Ca16Mg3Sn13 (space group Amm2) was studied in r²SCAN, where its nearest neighbours (Mg–Mg) equals 3.00 Å, its nearest neighbours (Mg–Sn) equals 3.01 Å, its nearest neighbours (Sn–Sn) equals 3.01 Å and its nearest neighbours (Ca–Sn) equals 3.20 Å.
Within r2SCAN+rVV10, UP2S6 (space group P42/m) (at 600 K) is found to have a cubic forces at classical thermal displacements percent of harmonic of 22, a four phonon percent of heat carrying phonons scattering of 18 and a tunnelling percent of conductivity of 13.
In experiments on LaVO4 (P21/c), the volume is 13.90 Å³/atom (293 K, diffraction). lanthanum vanadate (LaVO4) (space group P2_1/c) was studied in PBE, where its volume equals 14.2 Å³ per atom.
Cu2CdF8 (space group I422) was studied in r2SCAN shifted to the HSE06 gap, where its refractive index at 589 nm (across c) equals 1.71 and its refractive index at 589 nm (along c) equals 1.87.
NiAl3O6 (space group P1) was studied in r²SCAN, where its computed band gap equals 0.58 eV.
C15 NbCo2 was studied in PBEsol+DMFT, where its largest lasting moment of a d shell in the paramagnet equals 0.269 μB, its largest instantaneous moment of a d shell equals 1.755 μB and its mass enhancement of the quasiparticles equals 1.404.
Within r²SCAN, Y2Zn3Ge (space group Pmm2) is found to have a resistivity times mean free path along worst axis of 24.5 ×10⁻¹⁶ Ω m².
Within r²SCAN, Ag5Sc2F12 (space group C2/m) (remark: elastically unstable) is found to have a density of 5.50 g/cm³.
Within r²SCAN, Sr2Zn15Ga2 (space group R-3m) is found to have a resistivity times mean free path along worst axis of 23.2 ×10⁻¹⁶ Ω m².
Na3Cu(NO3)(P2O7)·3H2O (space group P2_1/m) was studied in r²SCAN, where its computed band gap equals 2.10 eV.
Within r²SCAN, Nb2NiS4 (space group Pnnm) is found to have a log moment slope with log volume of 0.56 and a hydrostatic bulk modulus of 103 GPa.
Within r2SCAN+rVV10, TlMn3S6 (space group P-3m1) is found to have a permittivity at 633 nm (ε1) of 5.8 and a permittivity at 633 nm (ε2) of 14.
SrCrF4 (space group I4/mcm) was studied in GW (G0W0 from r2SCAN), where its computed least direct gap equals 6.13 eV, its computed band gap with spin-orbit coupling equals 5.55 eV, its distance between the two spins' valence tops equals 4.61 eV, its distance between the two spins' conduction bottoms equals 0.59 eV, its quasiparticle weight at valence top equals 0.77 and its quasiparticle weight at conduction bottom equals 0.86.
Within PBEsol, La2AgSi2 (space group C2/m) is found to have a volume of 23.4 Å³ per atom.
CuInO3 (space group R3m) was studied in r²SCAN, where its absorption of a small sphere in water (400 to 700 nm) equals 22 μm²/μm³ and its absorption of a small sphere in water (700 to 1350 nm) equals 6.9 μm²/μm³.
Within r2SCAN+rVV10, ordered GaTe0.25Se0.75 (space group P6_3mc) is found to have a distance to the next valence band of 0.00 eV.